Task: estimate the DFT-r2SCAN result for B1 zirconium mononitride.
Answer: free-carrier plasma frequency 8.9 eV, square root of the mean-square Fermi velocity 1.06 ×10⁶ m/s, ħω_ln 29 meV, Allen–Dynes root-mean-square phonon frequency ω_2 38 meV, product λ⟨ω²⟩ of electron-phonon coupling strength and mean-square phonon energy 1200 meV² and phonon energy at which the cumulative electron-phonon coupling λ(ω) reaches half its total 25 meV
In the lab, ZrN (Fm-3m) shows a plasma energy of 8.08 eV (film, Drude-Lorentz fit to a published dielectric function).

Q: What does r2SCAN+U give for Ta₂Mn₄O₉ in Cc?
A: The B_0 is 163 GPa.
Experiment gives Ta2Mn4O9 (P-3c1) a bulk modulus of 153.3 GPa (powder, high-pressure synchrotron XRD).

Q: What does DD-RSH-CAM give for nitrogen in C222₁?
A: The computed lowest direct band-gap energy E_dir is 15.63 eV.
Experimentally, N2 (Pa-3) has an optical gap of 8.5 eV (film, 6 K, VUV absorption).

Q: What does DFT (LDA) give for Hg₅CdSe₂Te₄ in Cm (remark: doubtful: it includes the strain energy of another functional's geometry)?
A: The E_form is -0.18 eV/atom.

Task: estimate the DFT-r2SCAN result for Ti₂In₂O₇ in Fd-3m.
Answer: net spin moment 0.00 μB/atom

Task: estimate the DFT-r2SCAN result for TiPdTeO₆ in P-31c.
Answer: E_form -1.59 eV/atom

Task: estimate the DFT-r2SCAN result for Au₃IrBa₈ in C222.
Answer: E_form -0.50 eV/atom

Q: What does r2SCAN+rVV10 give for Na2AgAcCl6 in R3?
A: The energy offset between the first and second valence bands is 0.00 eV.

Task: estimate the MS-B86bl result for ordered Cd₀.₈Hg₀.₂Te in R3m.
Answer: m_h* (harmonic average over directions) 0.089 m_0

Task: estimate the r2SCAN+U+rVV10 result for KUVCl6 in P-31c.
Answer: net spin moment 0.67 μB/atom

Q: What does DFT-r2SCAN give for SbO₃H in Fdd2?
A: The EFG V_zz (Sb) is 21.8 ×10²¹ V/m², the η_Q(Sb) is 0.17, the magnitude of C_Q(Sb) is 286 MHz, the highest Sb NQR frequency is 85.3 MHz, the EFG V_zz (H) is 4.03 ×10²¹ V/m² and the η_Q(H) is 0.10.

Task: estimate the DFT-r2SCAN result for Mn₂SiSe₄ olivine.
Answer: √⟨u²⟩ per Cartesian component for Mn at 298 K 0.122 angstrom, √⟨u²⟩ per Cartesian component for Si at 298 K 0.094 angstrom and √⟨u²⟩ per Cartesian component for Se at 298 K 0.100 angstrom

Q: What does DFT-HSE06 give for Ga₂Ru₃V₃ in R3m?
A: The E_form is -0.56 eV/atom.

Q: What does r2SCAN+rVV10 give for Sr2Al2Br in R-3m?
A: The aluminum 3p occupation number per atom is 2.9, the occupied Al 3p band centre relative to E_F is -2.02 eV, the bromine 4p occupation number per atom is 5.7 and the occupied Br 4p band centre relative to E_F is -6.01 eV.

Q: What does r2SCAN with HSE06 band edges give for fluorine replacing selenium in Mo₂RuSe₄ in P-1 (site 2i at 0.28 0.79 0.78) (remark: further charges may be stable)?
A: The luminescence band width at 300 K for capture of a hole by the defect with charge 0 is 0.29 eV.

Task: estimate the r2SCAN+rVV10 result for NpSm₃Cs₃S₈ in R-3m.
Answer: volume 31.6 Å3/atom

Task: estimate the DFT-HSE06 result for W on Nb's site in Rb2AgNbS4 in Fddd.
Answer: charge-state transition level (+/0) referenced to the VBM 1.82 eV, charge-state transition level (+/0) under the CBM 1.31 eV, charge-state transition level (0/-) referenced to the VBM 3.06 eV and charge-state transition level (0/-) under the CBM 0.07 eV

Q: What does r2SCAN+rVV10 give for monolayer SnS2 on Sb(01-12)?
A: The energy per unit area to separate the interface into unrelaxed slabs is 0.366 J m-2 and the contact work function is 4.369 eV.

Q: What does phonons alone in r2SCAN, at 300 K give for Cu2Ag3 in P4/nmm?
A: The electronic mean free path ℓ at T = 300 K from r²SCAN, with any spin–orbit coupling correction included is 32.2 nm and the intrinsic (phonon-limited) resistivity ρ_e-ph at T = 300 K (r²SCAN plus SOC correction, if any) is 2.75 micro-ohm cm.

Q: What does r2SCAN+rVV10 give for C₁₂H₈ClN₃OS in P-1?
A: The electron DOS mass m_de is 5.4 m_0, the N_C (300 K) is 3.1e+20 cm⁻³, the splitting between the lowest and second-lowest conduction bands is 0.01 eV, the effective mass of holes is 24 m_0, the hole DOS effective mass is 10 m_0 and the effective density of states in the valence band at 300 K is 8.2e+20 cm⁻³.

Q: What does DFT-r2SCAN give for Ru₂Sr₂As₂N in C2/m (remark: metallic, and in good metals electrons carry most of the heat)?
A: The Pugh ratio (K/G) is 1.94, the speed of longitudinal sound waves is 4.63 km/s, the transverse acoustic velocity is 2.56 km/s, the Debye sound velocity v_D is 2.85 km/s, the T_D is 314 K and the κ_min is 0.74 W/mK.

Q: What does r2SCAN + spin-orbit coupling give for free holes in stannite CdCu₂SiTe₄ (remark: The undoped crystal's own electrons and holes change the coefficient by 10 μV/K or more up to 10¹⁸ per cm³ at 600 K and up to 10¹⁹ at 900 K, and the second set's often at heavier doping and lower temperature too. Those values hang on the gap, and on giving electrons and holes the same relaxation time. r2SCAN usually makes a gap too narrow. HSE06 gives these bands a gap of 1.10 eV)?
A: The maximum S²σ/τ at 600 K for abs(S) ≥ 100 μV/K is 17 ×10¹⁰ W/(m K² s).

Q: What does DFT (LDA) give for Re₄Nb in I4/mmm (remark: doubtful: it includes the strain energy of another functional's geometry)?
A: The E_form is 0.14 eV/atom.

Q: What does HSE06 + spin-orbit coupling give for CsAuSe3 in C2/c?
A: The undoped Seebeck coefficient at 900 K in the density-of-states scattering model is -790 μV/K.

Task: estimate the rVV10 result for B19 VPt in Pmma (+4.5% uniaxial strain along [001], other dimensions held).
Answer: N(E) within ~0.2 eV of E_F 1.165 states/eV per atom, average v_F 2.831 10⁵ m/s, total energy per atom referenced to zero strain 29.58 meV atom⁻¹ and uniaxial stress (tension positive) 14.12 GPa

Task: estimate the DFT-r2SCAN result for Ga₂Zn₂SrN₄ in P4/m.
Answer: volume 12.5 Å3/atom

Q: What does r2SCAN and r2SCAN+rVV10 give for Bi₂Ca₂Ba in P-3m1?
A: The electronic part of the relative permittivity (ε_el) is 7.83, the ionic permittivity is 5.36, the n is 2.80, the n_max − n_min is 0.071, the reflectance in the transparent region below the gap is 0.224 and the electronic contribution to the polarizability is 33.3 Å³ per formula unit.

Q: What does DFT-r2SCAN give for ordered Mg₀.₇₅Zn₀.₂₅O(010) surface in Cmmm (Mg₂O₂ termination above MgZnO₂, from the bulk band edges)?
A: The E_vac − E_CBM is 0.96 eV.

Task: estimate the HSE06 + spin-orbit coupling result for free holes in hafnium diselenide in R-3m.
Answer: S at carrier concentration 1e+18 cm⁻³ and T = 600 K 511 μV/K, S at carrier concentration 1e+19 cm⁻³ and T = 600 K 318 μV/K, S at carrier concentration 1e+20 cm⁻³ and T = 600 K 154 μV/K and S at carrier concentration 1e+21 cm⁻³ and T = 600 K 54 μV/K

Task: estimate the r2SCAN+rVV10 result for platinum ditelluride in P6₃mc.
Answer: R at λ = 450 nm 59 %, R at λ = 550 nm 52 %, R at λ = 633 nm 53 % and R at λ = 650 nm 52 %

Task: estimate the r2SCAN+rVV10 result for TaPCl₁₀ in P-1.
Answer: mean Bader effective charge Q_B of Ta 2.62 e, mean Bader effective charge Q_B of P 3.00 e and mean Bader effective charge Q_B of Cl -0.56 e

Q: What does DFT-r2SCAN give for Ag₆RaSe₄ in I4/mmm?
A: The DOS at the Fermi level is 0.011 per eV per atom.